When CuBa2O2I (R-3m) is calculated with PET-OMAD-S (machine-learned potential) (remark: without LO-TO splitting), the highest Γ-point phonon frequency is 638 cm-1.
We ran r²SCAN+rVV10 on Y2AgAuS4 (P-6m2) (remark: has imaginary modes; without LO-TO splitting) and found that its highest Γ-point phonon frequency is 409 cm-1.
When Bi2CaS4 (Pnma) is calculated with r²SCAN+rVV10 (remark: without LO-TO splitting), the highest Γ-point phonon frequency is 298 cm-1.
We ran LDA on C2HgN2Se2 (P21/c) (remark: without LO-TO splitting) and found that its highest Γ-point phonon frequency is 2152 cm-1.
We ran r2SCAN on AlBi3O6 (Cmc21) (remark: has imaginary modes; without LO-TO splitting) and found that its highest Γ-point phonon frequency is 753 cm-1.
We ran rigid-ion Morse (force field) on alpha-quartz GeO2 (P3121) ((0001) biaxial strain, ε∥ = +3%, ε⊥ = 0) (remark: doubtful; without LO-TO splitting) and found that its highest Γ-point phonon frequency is 1001 cm-1. In the lab, unstrained GeO2 (P3121) shows a highest zone-centre phonon of 960 cm⁻¹ (Raman).
We ran PET-MAD-S 1.6 (machine-learned potential) on PtRhRu4 (P-6m2) (remark: without LO-TO splitting) and found that its highest Γ-point phonon frequency is 259 cm-1.
When Hf2S (P63/mmc) (+1.2% isotropic strain within the (10-10) plane) is calculated with MACE-MPA-0 (machine-learned potential) (remark: without LO-TO splitting), the highest Γ-point phonon frequency is 269 cm-1.
When NH4ZnBP2O8 (P-1) is calculated with r2SCAN (remark: without LO-TO splitting), the highest Γ-point phonon frequency is 3423 cm-1.
When CoLu (Cmcm) is calculated with MACE-MPA-0 (machine-learned potential) (remark: without LO-TO splitting), the highest Γ-point phonon frequency is 235 cm-1.
When PdZrHfMg (P4mm) is calculated with PET-OMAD-S (machine-learned potential) (remark: without LO-TO splitting), the highest Γ-point phonon frequency is 252 cm-1.
We ran PBEsol on CuPtZr4 (I422) (remark: without LO-TO splitting) and found that its highest Γ-point phonon frequency is 242 cm-1.